First-principles data

| compound | space group | case | method | remark | result | observed |
|---|---|---|---|---|---|---|
| AgInTeS | Cc | - | r²SCAN+rVV10 | - | vibrational entropy (50 K) 37.6 J/(mol K); vibrational entropy (100 K) 78.0 J/(mol K); vibrational entropy (200 K) 134.4 J/(mol K); vibrational entropy (298 K) 171.6 J/(mol K); vibrational entropy (600 K) 239.2 J/(mol K); vibrational entropy (1000 K) 290.0 J/(mol K) | - |
| Mn3Fe3PtCo | P4mm | -0.75% biaxial strain in the (001) plane | PBEsol+DMFT | - | electronic heat capacity coefficient γ 80.88 mJ/(mol K²) | - |
| HfTaNiP | P21/m | - | r2SCAN | - | energy above hull 50 meV/atom; cohesive energy 6.47 eV/atom; states at Fermi level 0.60 per eV per atom; unenhanced Sommerfeld coefficient 5.64 mJ/(mol K²); density 12.34 g/cm³; formation energy with spin-orbit coupling -0.883 eV/atom | - |
| RuCo2Si2 | Fmmm, no. 69 | - | PBEsol+DMFT | - | electronic heat capacity coefficient γ 21.750 mJ/(mol K²) | - |
| Pt2V4CN | P-3m1, no. 164 | - | r2SCAN | - | energy above hull 46 meV/atom; cohesive energy 6.10 eV/atom; states at Fermi level 0.62 per eV per atom; unenhanced Sommerfeld coefficient 11.68 mJ/(mol K²); density 11.05 g/cm³; formation energy with spin-orbit coupling -0.790 eV/atom | - |
| triclinic dimagnesium diborate (Mg2B2O5) | - | - | r²SCAN, quasi-harmonic to first order, at constant pressure, with the electrons' part, if any | - | heat capacity at constant pressure at 300 K by r2SCAN 137.7 J/(mol K) | - |
| AuTa2C | R-3m, no. 166 | - | r2SCAN | - | energy above hull 40 meV/atom; cohesive energy 7.22 eV/atom; states at Fermi level 0.48 per eV per atom; unenhanced Sommerfeld coefficient 4.52 mJ/(mol K²); density 16.06 g/cm³; formation energy with spin-orbit coupling -0.499 eV/atom | - |
| HfZrGe2O8 | I-4m2 | - | r2SCAN | - | isochoric heat capacity (50 K) 25 J/(mol K); isochoric heat capacity (100 K) 88 J/(mol K); isochoric heat capacity (200 K) 173 J/(mol K); isochoric heat capacity (298 K) 217 J/(mol K); isochoric heat capacity (600 K) 271 J/(mol K); isochoric heat capacity (1000 K) 288 J/(mol K) | - |
| Ruddlesden–Popper Sr3V2O7 | I4/mmm | +1.2% uniaxial strain along [100] | PBEsol+DMFT | - | electronic heat capacity coefficient γ 19.98 mJ/(mol K²) | - |
| Zn3Au2CuHf3 | P-62m, no. 189 | - | r2SCAN | - | energy above hull 7 meV/atom; cohesive energy 4.20 eV/atom; states at Fermi level 0.26 per eV per atom; unenhanced Sommerfeld coefficient 5.49 mJ/(mol K²); density 12.85 g/cm³; formation energy with spin-orbit coupling -0.421 eV/atom | - |
| ZnLaGe | P-6m2, no. 187 | - | r2SCAN | - | energy above hull 12 meV/atom; cohesive energy 3.88 eV/atom; states at Fermi level 0.56 per eV per atom; unenhanced Sommerfeld coefficient 3.93 mJ/(mol K²); density 6.60 g/cm³ | - |
| InIr2Ta2 | P4/mbm, no. 127 | - | r2SCAN | - | energy above hull 46 meV/atom; cohesive energy 7.00 eV/atom; states at Fermi level 0.49 per eV per atom; unenhanced Sommerfeld coefficient 5.75 mJ/(mol K²); density 16.38 g/cm³; formation energy with spin-orbit coupling -0.493 eV/atom | - |
| Cu2Th | P6/mmm, no. 191 | - | r2SCAN | - | vibrational entropy (50 K) 19.5 J/(mol K); vibrational entropy (100 K) 52.2 J/(mol K); vibrational entropy (200 K) 97.5 J/(mol K); vibrational entropy (298 K) 126.0 J/(mol K); vibrational entropy (600 K) 177.3 J/(mol K); vibrational entropy (1000 K) 215.4 J/(mol K) | - |
| cubic NiLaO3 | - | - | PBEsol+DMFT | - | electronic heat capacity coefficient γ 7.350 mJ/(mol K²) | NiLaO3 (R-3c): Sommerfeld coefficient = 11.7 mJ/(mol K²) (on a single crystal) |
| cubic Ca3PCl3 | - | - | PBEsol | - | lowest optical phonon at the zone centre (negative if imaginary) 70.24 cm⁻¹; mean linear thermal expansion coefficient at 300 K 13.49 10⁻⁶/K; mean Grüneisen parameter at 300 K 1.158; heat capacity at constant pressure at 300 K 166.39 J/(mol K); entropy at 298.15 K 236.74 J/(mol K) | - |
| amorphous Fe79P21 alloy (at.%) | - | - | r2SCAN | a learned potential made the glass | vibrational entropy at 300 K 3.40 k_B per atom; zero-point energy 40.1 meV/atom | - |
| Mn2Fr3Br8 | R-3m, no. 166 | - | r²SCAN+U+rVV10 | - | energy above hull 82 meV/atom; states at Fermi level 0.61 per eV per atom; unenhanced Sommerfeld coefficient 18.8 mJ/(mol K²); density 4.74 g/cm³; formation energy with spin-orbit coupling -1.483 eV/atom | - |
| ZnIr9Mn2 | P4/mmm, no. 123 | - | r2SCAN | - | energy above hull 78 meV/atom; cohesive energy 6.14 eV/atom; states at Fermi level 1.03 per eV per atom; unenhanced Sommerfeld coefficient 29.0 mJ/(mol K²); density 18.88 g/cm³; formation energy with spin-orbit coupling -0.145 eV/atom | - |
| α-BIBO (BiB3O6) | C2, no. 5 | - | r2SCAN | - | lowest optical phonon at the zone centre (negative if imaginary) 134.9 cm⁻¹; mean linear thermal expansion coefficient at 300 K 13.62 10⁻⁶/K; mean Grüneisen parameter at 300 K 0.542; heat capacity at constant pressure at 300 K 142.8 J/(mol K); entropy at 298.15 K 149.8 J/(mol K) | linear thermal expansion coefficient = 50.4 10⁻⁶/K (along b, 298.15 to 572.65 K, principal coefficient α2), heat capacity = 169 J/(mol K) (323 K) |
| double perovskite ReBa2LiO6 | Fm-3m, no. 225 | - | a learned potential, quasi-harmonic to first order, at constant pressure, on a structure that the potential relaxed and DFT didn't | - | heat capacity at constant pressure at 300 K by a learned potential 205 J/(mol K) | - |
| MgBiO2F | P4mm, no. 99 | - | r²SCAN+rVV10 | - | vibrational entropy (50 K) 11.5 J/(mol K); vibrational entropy (100 K) 34.0 J/(mol K); vibrational entropy (200 K) 78.0 J/(mol K); vibrational entropy (298 K) 114.5 J/(mol K); vibrational entropy (600 K) 191.5 J/(mol K); vibrational entropy (1000 K) 253.0 J/(mol K) | - |
| CuCo2Nb | Fm-3m, no. 225 | - | PBEsol+DMFT | - | electronic heat capacity coefficient γ 4.832 mJ/(mol K²) | - |
| AlCo6Fe5 | Immm, no. 71 | - | r2SCAN | - | energy above hull 1 meV/atom; cohesive energy 4.89 eV/atom; states at Fermi level 0.19 per eV per atom; unenhanced Sommerfeld coefficient 5.3 mJ/(mol K²); density 7.97 g/cm³ | - |
| Al2Ga9Y3 | Immm, no. 71 | - | r2SCAN | - | energy above hull 31 meV/atom; cohesive energy 3.69 eV/atom; states at Fermi level 0.24 per eV per atom; unenhanced Sommerfeld coefficient 8.0 mJ/(mol K²); density 6.00 g/cm³ | - |